TiV6Cr2 (space group #12)
functional: r2SCAN+SOC
Ti orbital magnetic moment (spin quantization axis along b): -0.001 μ_B
Cr orbital magnetic moment (spin quantization axis along b): -0.005 μ_B
Ti orbital moment for magnetization along [203]: -0.003 μ_B
Cr orbital moment for magnetization along [203]: -0.005 μ_B

CsGaUO2(PO4)2 (space group P-1)
functional: r2SCAN meta-GGA
splitting of the top two valence bands: 0.13 eV

CoAl2O4 (space group #156)
functional: r2SCAN+U
shear modulus μ: 101 GPa
Young's modulus (Y): 262 GPa
negative ratio of transverse to axial strain: 0.29
crystal density: 4.41 g cm⁻³
bulk modulus under hydrostatic loading: 210 GPa
universal elastic anisotropy (AU): 0.76
experiment: CoAl2O4 (Fd-3m): Young's modulus 285 GPa (ceramic, 298 K, extrapolated to zero porosity), density 4370 kg/m³ (291 K)

YBiSe3 (space group #11), Zr dopant on an Y site (Zr_Y), under the most favorable growth conditions for the defect
functional: r2SCAN+rVV10 with HSE06 band edges
E_form at the VBM (q = +1): -0.83 eV
E_form at the VBM (q = 0): 0.94 eV

amorphous Cu–Zr (58.6 at.% Cu and 41.4 at.% Zr)
functional: r2SCAN meta-GGA
remark: a learned potential made the glass
volumetric mass density: 7.60 g cm⁻³

Rh2UO6 (space group #136), hole transport
functional: r2SCAN+SOC
remark: The undoped crystal's own electrons and holes change the coefficient by 10 μV/K or more up to 10¹⁹ per cm³ at 600 K and up to 10²⁰ at 900 K, and the second set's often at heavier doping and lower temperature too. Those values hang on the gap, and on giving electrons and holes the same relaxation time. r2SCAN usually makes a gap too narrow. HSE06 gives these bands a gap of 1.96 eV
max. power factor/τ (T = 300 K): 20 ×10¹⁰ W/(m K² s)
max. power factor/τ (T = 600 K): 33 ×10¹⁰ W/(m K² s)
max. power factor/τ (T = 900 K): 36 ×10¹⁰ W/(m K² s)

MnS2 (space group #186)
functional: HSE06 hybrid DFT
computed bandgap energy: 0.72 eV
experiment: MnS2 (Pa-3): band gap 2.0 eV (approximate value quoted from Zhou et al.)

Ag2Zn2F7 (space group #2)
functional: r2SCAN meta-GGA
stiffness coefficient c45: -10.6 GPa
stiffness coefficient c46: -3.9 GPa
stiffness coefficient c56: -2.0 GPa

P-421c Pd4S(100) on I41/amd Mo2N(101)
functional: r2SCAN+rVV10
W_sep: 5.11 J/m2
shortest interatomic distance across the interface: 2.46 Å
ΔΦ (Pd4S relative to Mo2N): 1.16 eV

La2GaN3 (space group #15), Cr dopant on a Ga site (Cr_Ga)
functional: r2SCAN with HSE06 band edges
remark: further charges may be stable
(3+/2+) defect level above the top of the valence band: 1.42 eV
(3+/2+) defect level below the bottom of the conduction band: 1.21 eV
(2+/+) defect level above the top of the valence band: 1.55 eV
(2+/+) defect level below the bottom of the conduction band: 1.07 eV
(+/0) defect level above the top of the valence band: 2.23 eV
(+/0) defect level below the bottom of the conduction band: 0.39 eV

La4Ti3O12 (space group R-3), electrons
functional: HSE06+SOC
thermopower at room temperature for a doping level of 1e+18 cm⁻³: -712 μV K⁻¹
thermopower at room temperature for a doping level of 1e+19 cm⁻³: -515 μV K⁻¹
thermopower at room temperature for a doping level of 1e+20 cm⁻³: -327 μV K⁻¹
thermopower at room temperature for a doping level of 1e+21 cm⁻³: -175 μV K⁻¹

HoMn12 (space group #119)
functional: r2SCAN meta-GGA
number of electrons in occupied 5d states per Ho atom: 2.4
occupied Ho 5d band center relative to the Fermi level: -2.28 eV
number of electrons in occupied 3d states per Mn atom: 5.6
occupied Mn 3d band center relative to the Fermi level: -3.38 eV

Li2FeSiO4 (space group P21/c)
functional: r2SCAN+U
mean Li Bader volume: 3.0 Å3
mean Fe Bader volume: 11.7 Å3
mean Si Bader volume: 2.8 Å3
mean O Bader volume: 15.8 Å3

Sn3O4 (space group #55)
functional: r2SCAN meta-GGA
computed volume deformation potential of the minimum direct band gap: 5.88 eV

Sc2NiB4 (space group #72)
functional: DFT (PBEsol)
computed bandgap energy: 0.00 eV

zincblende InAs (space group #216)
functional: r2SCAN with the gap of HSE06, with independent particles
optical constant k of the film at 365 nm: 1.45
film n at 365 nm: 3.17

TeS2 (space group Pbcn)
functional: r2SCAN+rVV10
E above hull: 83 meV per atom
E_coh per atom: 2.80 eV/atom
crystal density: 3.71 g cm⁻³
E_form (SOC): 0.094 eV/atom

Ba2GaSe4 (space group P21/c), on the r2SCAN+rVV10 structure
functional: HSE06 with spin-orbit coupling
computed Eg (direct): 1.89 eV
experiment: band gap 1.63 eV (UV/vis/NIR diffuse reflectance)

In2Nb6VCl18 (space group R-3)
functional: r2SCAN+U
Nb–Cl nearest-neighbor distance: 2.45 Å
V–Cl nearest-neighbor distance: 2.56 Å
In–Cl nearest-neighbor distance: 3.42 Å

CsSnI2Br perovskite (space group P4/mmm)
functional: r2SCAN+SOC
r2SCAN band gap with spin-orbit coupling: 0.00 eV
experiment: CsSnI2Br (phase not stated): optical gap 1.37 eV (Tauc plot)

Ga5PAs4 (space group I-4)
functional: GFN1-xTB (tight binding)
mean atomic volume: 23.7 A^3/atom

Ag3Sc3HfTe8 (space group R-3m)
functional: r2SCAN+rVV10
in-plane (ab) electron effective mass: 0.75 m0
me*[001]: 0.51 m0

Rb2LiPuF6 (space group #225)
functional: r2SCAN shifted to the HSE06 gap
long-wavelength index of refraction: 1.49
ε_inf: 2.22
optical constant n at 589 nm: 1.50
reciprocal dispersive power: 81
threshold energy for direct absorption of 1 per micrometer: 4.47 eV
computed E_onset − Eg: 0.42 eV

tetragonal ZnGeAs2(100)/cubic Si(100) interface, lattice match 2
functional: r2SCAN+rVV10
W_sep: 1.63 J/m2
shortest interatomic distance across the interface: 2.37 Å
interface dipole energy: 0.08 eV